Calculated properties

compound, space group, system, functional, mean atomic volume [Å3/atom], experiment
C₁₂H₈N₂O₆U, #9, -, r2SCAN+rVV10, 10.5, -
NbHf₃C₄, #47, -, MACE-MPA-0 (machine-learned potential), 12.3, -
Cu6Sn5, C2/c, -, r2SCANh, 17.6, volume 17.78 Å³/atom (diffraction)
Rb₂PmYSe₄, #10, -, r2SCAN+rVV10, 31.0, -
V₆B₁₄O₂₅NI, #146, -, r2SCAN+U, 9.8, -
SnGeSi, #12, -0.8% (100) biaxial strain, BEEF-vdW, 26.3, -
CuCoF₆, #2, -, r2SCAN+U, 11.5, -
Mg₂Ti₄O₉, #165, -, r2SCAN+U, 10.3, -
In3AlAs4, R-3m, -, DFT-r2SCAN, 21.8, -
AuInAs₂, #12, -, DFT-r2SCAN, 22.4, -
ZrSnO₄, #25, -, DFT-HSE06, 12.4, -
CuGe4Se3Te2, I4mm, at 1 GPa, DFT-PBEsol, 21.8, -
LaRhSiN, #129, -, r2SCAN-L, 16.5, -
K₄Li₄TeSe₃, #6, -, PET-OMAD-S (machine-learned potential), 24.3, -
rock-salt scandium monosulphide, #225, -, DFT-r2SCAN, 17.7, volume 17.23 Å³/atom (diffraction)
NiLiZn5, P4/mmm, -, MACE-MPA-0 (machine-learned potential), 14.8, -
Gd₄Fe₃CoSi₄, #121, -, DFT-PBEsol, 17.3, -
CsLi₃Ta₃NbS₁₂, #148, -, DFT-PBEsol, 19.4, -
Rb₂Cu₃RhF₁₂, #166, -, DFT-r2SCAN, 15.1, -
strontium gallium sulfide, #70, -, revPBE, 25.2, -
hemimorphite (Zn₄Si₂O₇(OH)₂·H₂O), -, -, LAK, 11.7, volume 11.53 Å³/atom (diffraction)
CdSn₂O₅, #63, -, SevenNet-l3i5 (machine-learned potential), 14.7, -
Bi₅Ga₂O₁₂, #12, -, DFT-r2SCAN, 13.5, -
Sn4AsI5, C2/m, -, PET-OMat-S (machine-learned potential), 39.3, -